Ca(AsF6)2 [I-42d] by r2SCAN => wavenumber of the most intense infrared band 614 cm^-1, intensity of the strongest infrared line 869 km/mol, total IR intensity 3208 km/mol, wavenumber of the highest-lying longitudinal polar phonon 773 cm^-1
ZrTi3Au4 [P4mm] by HISS => computed electronic band gap 0.00 eV
L10 NiPd [P4/mmm] by r2SCAN => mean atomic volume 12.9 Å3/atom
Y2NiAuAl6 [P4mm] by r2SCAN => density of states at the Fermi energy 0.36 per eV per atom
Ca3Pd4 [R-3] by r2SCAN => computed electronic band gap 0.00 eV
BaSr3Cd4Sb4Br4 [Pm] by PET-MAD-S 1.6 (machine-learned potential) => θD^el 166.2 K
Ba2SrIrO6 [Fm-3m] by PBEsol+U => wavenumber of the most intense infrared band 582 cm^-1, intensity of the strongest infrared line 1930 km/mol, total IR intensity 9474 km/mol, wavenumber of the highest-lying longitudinal polar phonon 682 cm^-1
Mg4TeSe3 [Pm-3m], (111) biaxial strain, ε = -2% by HISS => computed smallest valence-to-conduction band gap at the same k-point 2.356 eV, elastic strain energy 7.738 meV atom⁻¹, mean in-plane normal stress in the tension-positive convention -2.922 GPa
Ba3MoO6 [C2/m], electrons in the conduction band by r2SCAN + SOC => maximum power factor divided by relaxation time at 300 K 11 ×10¹⁰ W/(m K² s), maximum power factor divided by relaxation time at 600 K 29 ×10¹⁰ W/(m K² s), maximum power factor divided by relaxation time at 900 K 39 ×10¹⁰ W/(m K² s)
Pb2CoTeO6 [P-1] by HSE06 => maximum absolute local magnetic moment on Co (atomic-sphere integration) 2.64 μ_B; vs observed: Pb2CoTeO6 (P21/c): ordered moment = 2.43 μB (for Co, at 5 K, by neutron diffraction, on a powder)
Co3(PO4)2·H2O [P2_1/c] by r2SCAN+U => average Bader volume per Co atom 10.8 Å3, average Bader volume per H atom 1.6 Å3, average Bader volume per P atom 2.8 Å3, average Bader volume per O atom 15.2 Å3
BaSnSiS4 [P2_1/m] by r2SCAN+rVV10 shifted to the HSE06 gap => real part of the refractive index for E ∥ b at 589 nm 2.65, RI at 589 nm (15° from the c axis) 2.67, real part of the refractive index at 589 nm with the electric field 37° off the a axis 2.74
Cs2NaInCl6 [Fm-3m] by HSE06 => computed electronic band gap 4.57 eV; vs observed: optical gap = 4.9 eV (powder, UV-vis absorption)
Ga2TeS2 [Cc], antisite tellurium on the sulfur sublattice, 4a position with (x, y, z) = (0.03, 0.41, 0.11) by r2SCAN+rVV10 with HSE06 band edges => zero-phonon line energy E_ZPL for capture of a hole by the defect with charge -2 2.19 eV, Franck-Condon shift dFC for capture of a hole by a center of charge -2 0.35 eV, mean phonon energy Eph for capture of a hole by the -2 charge state 23 meV, lower bound on the Huang–Rhys factor S for hole capture in charge state -2 15.6, classical energy barrier for hole capture by multiphonon emission at charge -2 2.41 eV, PL peak position for radiative hole capture by the -2 charge state 1.84 eV
GdZn3 [Cmcm], 155Gd Mössbauer spectrum by r2SCAN => δ(Gd) relative to the SmPd3 source 0.43 mm/s, Mössbauer quadrupole coupling of gadolinium 2.11 mm/s, gadolinium electric field gradient (Vzz) 4.79 ×10²¹ V/m², (Vxx − Vyy)/Vzz at the Gd site 0.64
AgInGeSe4 [I-4] by r2SCAN+rVV10 => rms atomic displacement of silver per Cartesian direction at 0 K 0.054 Å, rms atomic displacement of indium per Cartesian direction at 0 K 0.043 Å, rms atomic displacement of germanium per Cartesian direction at 0 K 0.044 Å, rms atomic displacement of selenium per Cartesian direction at 0 K 0.047 Å
β-W(110) deposited on tetragonal HfO2(100), coincidence cell 3 by r2SCAN+rVV10 (remark: this method failed a lab check: work of separation) => work of separation (WoS) 2.83 J/m2
Ti2GeSi [P2_1/m], bismuth dissolved at low concentration by r2SCAN (remark: it replaces Ge) => solution energy referenced to the solute chemical potential at saturation 2.53 eV, ΔV 12.6 Å³ per solute atom
FeMnAl2 [P4/mmm], neutral antisite iron on the manganese sublattice, calculated in a cell of 32 atoms by r2SCAN+rVV10 (remark: doubtful: it relaxed to a cell whose proportions differ from the given one's by over 8%) => mean density of states in a window of roughly ±0.4 eV centred on EF 0.474 states/eV per atom, spin polarization near the Fermi level -32.64 %, total spin moment per cell 35 μ_B, maximum local spin moment 3.542 μ_B
Ca4In2O [I41/amd], (001) surface, 13.7 Å film by PBEsol => mean density of states in a window of roughly ±0.2 eV centred on EF 0.749 states/eV per atom
Y2Nb2Ge2C [I4/mmm] by r2SCAN => unscreened Drude plasma energy 3.13 eV, minimum Drude plasma frequency over polarization directions 3.03 eV, lowest-energy plasmon 16.99 eV, solar absorptivity of the opaque material 49 %, visible light transmittance of a 10 nm film 30 %, width of the hyperbolic frequency range 0.00 eV
monoclinic Ag2CO3 by r2SCAN => wavenumber of the highest-lying longitudinal polar phonon 1497 cm^-1
TiCr2Mn3 [P4/mmm] by r2SCAN => logarithmic volume derivative of the magnetic moment 1.05, bulk modulus 80.4 GPa
GeSi3O8 [P3221] by HSE06 => computed electronic band gap 6.97 eV